Computed values

r²SCAN gives ZnB2H8 (space group I4122) a V/N of 13.1 Å³/atom. Measurements on GaS (P63/mmc) find a volume of 21.57 Å³/atom (diffraction). r²SCAN+D3(BJ) gives gallium(II) sulfide (space group R-3m) a V/N of 21.5 Å³/atom. MS-B86bl predicts that Ga7Ti (space group Fm-3m) (under biaxial strain of -1% in the (001) plane) has a N(E) within ~0.2 eV of EF of 0.508 states/eV per atom. r²SCAN predicts that Mo6Ta5Hf (space group Immm) has an average atomic basin volume of hafnium from Bader analysis of 13.8 Å³, an average atomic basin volume of tantalum from Bader analysis of 15.8 Å³ and an average atomic basin volume of molybdenum from Bader analysis of 18.3 Å³. r²SCAN gives GaCuHf (space group P63/mmc) a net magnetic moment μ of 0.00 μB/atom. r²SCAN predicts that Ga4Zn3Mg2 (space group Fmmm) has a R at λ = 450 nm of 86 %, a R at λ = 550 nm of 84 %, a R at λ = 633 nm of 86 % and a R at λ = 650 nm of 86 %. As measured, SiSe2 (Ibam) has a volume of 28.28 Å³/atom (diffraction). r²SCAN+rVV10 predicts that SiSe2 (space group Fdd2) has a V/N of 27.5 Å³/atom. r²SCAN predicts that NbMg2N3 (space group C2/c) has a magnitude of CQ(Nb) of 7.69 MHz and a highest ν_NQR(Nb) of 1.24 MHz.